At the r2SCAN level, VNaCs₂O₄ (P2₁/m) shows a hole mass (along b) of 4.9 m_e, a hole mass (at 7° from the normal to the bc plane) of 8.5 m_e and a hole mass (at 7° from c) of 24 m_e.

According to r2SCAN, SnPdRhSrSb (P4/nmm) has a field gradient Vzz (Sr) of 1.65 ×10²¹ V/m², a field gradient's asymmetry (Sr) of 0.00, a quadrupole coupling size (Sr) of 12.2 MHz, a highest NQR line (Sr) of 2.03 MHz, a field gradient Vzz (Rh) of -0.32 ×10²¹ V/m² and a field gradient's asymmetry (Rh) of 0.00.

At the r2SCAN+rVV10 level, Bi₄Au₃AgBa₂ (P-4m2) shows a volume of 28.6 Å³ per atom.

According to r2SCAN+rVV10, ordered Bi₂Te₁.₅S₁.₅ (R3m) has a mean phonon frequency (Bi) of 73 cm-1, a mean phonon frequency (Te) of 101 cm-1 and a mean phonon frequency (S) of 174 cm-1.

At the r2SCAN shifted to the HSE06 gap level, Hf₂MnLi₂Se₆ (C2/m) shows a refractive index at 589 nm (perpendicular to the ab plane) of 2.78, a refractive index at 589 nm (at 7° from a) of 3.33 and a refractive index at 589 nm (at 7° from b) of 3.52.

At the r2SCAN level, Hf7Zr3 (Immm) shows an energy of formation of 0.05 eV per atom.

At the r2SCAN with HSE06 band edges level, F on O's site in Na3Cd2AsO6 (C2/m) (site 8j at 0.21 0.36 0.71, in the growth that favours it most) (remark: further charges may be stable) shows a formation energy with Fermi level at valence band top (charge +1) of -1.85 eV and a formation energy with Fermi level at valence band top (charge -1) of 3.72 eV.

According to r2SCAN, the (010) surface plane of copper(II) hexafluorozirconate (P-1) (F-terminated, with 2 F beneath, from the bulk band edges) has a surface ionization energy of 8.00 eV.

According to r2SCAN+U, Ba3Mn2O6 (I4/mmm) has a bulk modulus of 104 GPa.

According to HSE06, ScTlS₂ (P6₃/mmc) has a calculated band gap of 1.43 eV. As measured, it has a band gap of 1.51 eV (optical).

At the r2SCAN level, Ir2ZnSi (Fm-3m) shows a states at the Fermi level of 0.31 per eV per atom.

According to r2SCAN, RhPt3Cu (P21/m) has a field gradient Vzz (Rh) of 1.39 ×10²¹ V/m², a field gradient's asymmetry (Rh) of 0.94, a field gradient Vzz (Cu) of 0.79 ×10²¹ V/m², a field gradient's asymmetry (Cu) of 0.59, a quadrupole coupling size (Cu) of 4.20 MHz and a highest NQR line (Cu) of 2.22 MHz.

According to r2SCAN+rVV10 shifted to the HSE06 gap, PdCuCl₆ (C2/m) has a refractive index at long wavelengths of 2.72, an electronic permittivity of 7.42, a refractive index at 589 nm of 3.73, a birefringence at long wavelengths of 0.316, a birefringence at 589 nm of 0.723 and an onset of direct absorption at 1 per μm of 1.88 eV.

At the r2SCAN level, Re₄Ca₃Ge₄ (I-43m) shows a bulk modulus of 111 GPa.

At the r2SCAN+rVV10 level, CdMg₂TeSe₂ (Cc) shows an energy of formation of -1.09 eV per atom.

According to r2SCAN, Rb5Rh2O6 (C2/c) has a mean Bader charge (Rb) of 0.83 e, a mean Bader charge (Rh) of 1.16 e and a mean Bader charge (O) of -1.08 e.

According to r2SCAN+U, VMg₁₄SrO₁₆ (Pmmm) has a quadrupole coupling size (V) of 9.16 MHz and a highest NQR line (V) of 1.96 MHz.

At the r2SCAN+rVV10 level, Cs2TaSeBr5 (I4mm) shows an electron mass (in the ab plane) of 1.1 m_e and an electron mass (along c) of 18 m_e.

At the r2SCAN level, Mn₁₂Er (I-4m2) (remark: 4f moments left out) shows a log moment slope with log volume of 0.73 and a hydrostatic bulk modulus of 67.3 GPa.

According to r2SCAN, AgCuY (C2/m) has a states at the Fermi level per eV per atom of its element (Y 4d) of 0.75, a states at the Fermi level per eV per atom of its element (Cu 3d) of 0.063 and a states at the Fermi level per eV per atom of its element (Ag 4d) of 0.030.

According to r2SCAN, BeCuP (P4/nmm) has an energy above hull of 15 meV/atom, a cohesive energy of 3.92 eV/atom and a density of 4.60 g/cm³.

According to PET-OMat-S (machine-learned potential), GaAl₂P₃ (R3) has a lowest optical phonon at the zone centre (negative if imaginary) of 90.98 cm⁻¹.

According to r2SCAN, InCu₄Sr₂Ge₃ (P-4m2) has a states at the Fermi level per eV per atom of its element (Sr 4d) of 0.42, a states at the Fermi level per eV per atom of its element (Cu 3d) of 0.15, a states at the Fermi level per eV per atom of its element (In 5s) of 0.080, a states at the Fermi level per eV per atom of its element (In 5p) of 0.42, a states at the Fermi level per eV per atom of its element (Ge 4s) of 0.046 and a states at the Fermi level per eV per atom of its element (Ge 4p) of 0.57.

According to Meep, on r2SCAN with the gap of VASP's G₀W₀@r2SCAN, infinite-layer CuCaO₂ (gap: G0W0, wavelength: 248, period: 100, width: 30, height: 150) has a wire-grid extinction ratio at 248 nm of 9.6 dB and a wire-grid transmittance at 248 nm of 59 %.

According to PBEsol, ordered Pd₂CuIn₀.₅Ga₀.₅ (I4/mmm) has a density of states within about 0.2 eV of the Fermi level of 0.207 states/eV per atom.

At the HSE06 level, interstitial lutetium (Luᵢ) in GaLu₅S₉ (P-1) (remark: further charges may be stable) shows a transition level above valence band (+1/0) of 2.71 eV and a transition level below conduction band (+1/0) of 0.05 eV.

According to GLLB-SC, Ga₂SiTe (I-42d) has a mean electron mass of 0.17 electron masses.

At the r2SCAN level, AcBa₂TlO₅ (Cmc2₁) shows an electrons per atom (filled shells, Tl 6s) of 0.9, a band centre from the valence band top (filled shells, Tl 6s) of -5.29 eV, an electrons per atom (filled shells, Tl 6p) of 0.8, a band centre from the valence band top (filled shells, Tl 6p) of -2.56 eV, an electrons per atom (filled shells, Ba 5p) of 5.9 and a band centre from the valence band top (filled shells, Ba 5p) of -10.94 eV.

According to r2SCAN, ScSbSe (I4/mmm) has a volume of 23.1 Å³ per atom.

According to rev-vdW-DF2, an ultrathin sheet of hexagonal indium zinc sulfide (P6₃mc) (1 layer thick) has a cleavage energy of 0.49 J/m².

At the r2SCAN level, AuPt₂Te₃ (P-3m1) shows an absorption of a small sphere in water (400 to 700 nm) of 13 μm²/μm³ and an absorption of a small sphere in water (700 to 1350 nm) of 3.8 μm²/μm³.

At the DD-RSH-CAM level, nitrogen at the oxygen position (NO) in Bi₂DyO₄I (P4/mmm) (remark: 4f levels left out) shows a transition level above valence band (+3/+2) of 0.69 eV and a transition level below conduction band (+3/+2) of 1.91 eV.